DFT results

Measurements on SnNb2O6 (C2/c) find a volume of 12.87 Å³/atom (diffraction). At the r2SCAN level, SnNb2O6 (Pmm2) shows a mean atomic volume of 14.2 Å³ per atom. Experimentally, ZnS (R3m) has a volume of 19.78 Å³/atom (diffraction). At the r2SCAN level, 54R-ZnS (R3m) shows a mean atomic volume of 19.6 Å³ per atom. When SrBi2Ta2O9 (Cmc21) is measured, the volume is 13.65 Å³/atom (diffraction). According to r2SCAN, Aurivillius-phase strontium bismuth tantalate (Cmc21) has a mean atomic volume of 13.9 Å³ per atom. According to r2SCAN, Ti6Nb5Pt (Immm) has a mean atomic volume of 16.9 Å³ per atom.